Simulation summary

Formula, Symmetry, expt., Theory, Result
VSb(PO4)2, #11, -, r2SCAN+U, gap slope with pressure -18.5 meV/GPa; calculated gap slope with log volume 0.94 eV; calculated least direct gap slope with log volume 0.27 eV; log moment slope with log volume 0.04; hydrostatic bulk modulus 50.6 GPa
Hf3Pd4Bi4 intermetallic, #121, -, r²SCAN, gap slope with pressure 21.1 meV/GPa; calculated gap slope with log volume -2.17 eV; calculated least direct gap slope with log volume -2.90 eV; hydrostatic bulk modulus 103 GPa
cesium palladium antimonide (Cs2PdSb2), #63, -, r2SCAN+rVV10, gap slope with pressure -82.4 meV/GPa; calculated gap slope with log volume 1.51 eV; calculated least direct gap slope with log volume 1.80 eV; hydrostatic bulk modulus 18.4 GPa
digallium pentatelluride, #12, -, r2SCAN+rVV10, gap slope with pressure -137 meV/GPa; calculated gap slope with log volume 2.61 eV; calculated least direct gap slope with log volume 2.87 eV; hydrostatic bulk modulus 19.1 GPa
zinc vanadium sulfide (ZnV4S8), #216, -, r²SCAN, gap slope with pressure -32.2 meV/GPa; calculated gap slope with log volume 2.47 eV; calculated least direct gap slope with log volume 2.98 eV; log moment slope with log volume 0.37; hydrostatic bulk modulus 76.8 GPa
α-tin tungstate, -, bulk modulus 73.6 GPa (synchrotron powder XRD in a diamond-anvil cell), r²SCAN, gap slope with pressure -105 meV/GPa; calculated gap slope with log volume 8.63 eV; calculated least direct gap slope with log volume 7.23 eV; hydrostatic bulk modulus 82.3 GPa
ordered MgSe0.75S0.25, #31, -, r2SCAN+rVV10, gap slope with pressure 87.0 meV/GPa; calculated gap slope with log volume -4.63 eV; calculated least direct gap slope with log volume -4.63 eV; hydrostatic bulk modulus 53.1 GPa
barium strontium rhodium oxide (Ba3SrRhO6), #167, -, r²SCAN, gap slope with pressure -11.2 meV/GPa; calculated gap slope with log volume 1.08 eV; calculated least direct gap slope with log volume 1.08 eV; log moment slope with log volume 0.16; hydrostatic bulk modulus 95.9 GPa